First-principles data

With HSE06, we obtain for Al2HfS4 (aluminum hafnium sulfide) in P-3m1 a calculated E_g^dir of 2.05 eV. Calculations on Li3Co5O10 (lithium cobalt oxide) in C2/m with r²SCAN+U yield a calculated E_g^dir of 1.64 eV. In experiments on Cu2SiS3 (Cmc21), the density is 3.81 g/cm³ (high-temperature form). In experiments on Cu2SiS3 (Cc), the band gap is 2.56 eV (powder). With HSEsol, we obtain for Cu2SiS3 in Cmc21 a calculated E_g^dir of 2.68 eV, a D_calc of 4.03 g/cm³ and a decomposition energy (negative if stable) of -36 meV atom⁻¹. Calculations on LiAgTe (lithium silver telluride) in P63mc with HSE06 yield a calculated E_g^dir of 1.17 eV. Calculations on LiBi3O4Cl2 in Amm2 with HSE06 yield a calculated E_g^dir of 3.95 eV. Calculations on AlSCl in Pnma with HSE06 yield a calculated E_g^dir of 5.03 eV. With HSE06, we obtain for KAgH2 in I-42d a calculated E_g^dir of 3.93 eV and a D_calc of 3.78 g/cm³. With HSE06, we obtain for cotunnite-type strontium hydride a calculated E_g^dir of 4.92 eV. Calculations on OsSbAs in P212121 with HSE06 yield a calculated E_g^dir of 1.47 eV. With HSE06, we obtain for RbHgCl2 in Cmmm a calculated E_g^dir of 3.08 eV. As measured, Ag2BaGeSe4 (I222) has a band gap of 1.57 eV (orthorhombic). Calculations on Ag2BaGeSe4 in I222 with HSE06 yield a calculated E_g^dir of 1.02 eV. With HSE06, we obtain for Ba2(O2)F2 in C2/m a calculated E_g^dir of 5.06 eV. Calculations on CsSbO3 in R-3 with HSE06 yield a calculated E_g^dir of 4.28 eV. Calculations on GdIBrCl in P-1 with r²SCAN+rVV10 yield a calculated E_g^dir of 3.03 eV. Calculations on Th2(CN2)N2 in P-3m1 with HSE06 yield a calculated E_g^dir of 3.14 eV and a calculated energy gap including spin-orbit interaction of 3.08 eV. With PBE, we obtain for SiB5C in C2/m a calculated E_g^dir of 1.84 eV. With HSE06, we obtain for ordered Mg0.5Hg0.5Se in I-42d a calculated E_g^dir of 1.65 eV. With HSE06, we obtain for lithium gallium hydride (LiGaH4) in P3121 a calculated E_g^dir of 6.66 eV. Calculations on Be2UO5 in R-3m with HSE06 yield a calculated E_g^dir of 3.42 eV. Calculations on NaAgTe (sodium silver telluride) in Pnma with HSE06 yield a calculated E_g^dir of 1.20 eV. With HSE06, we obtain for Sr2ScSbO6 in P21/c a calculated E_g^dir of 5.71 eV. As measured, SrMoO4 (I41/a) has a density of 4.662 g/cm³ (scheelite). Calculations on scheelite-type SrMoO4 in I41/a with r²SCANh yield a calculated E_g^dir of 5.08 eV and a D_calc of 4.72 g/cm³. In the lab, CrOCl (Pmmn) shows a band gap of 2.8 eV (bulk). With r²SCAN+U+rVV10, we obtain for chromium(III) oxychloride (CrOCl) in Pmmn a calculated E_g^dir of 2.04 eV. Calculations on HgSnF6 (mercury tin fluoride) in R-3 with HSE06 yield a calculated E_g^dir of 4.51 eV.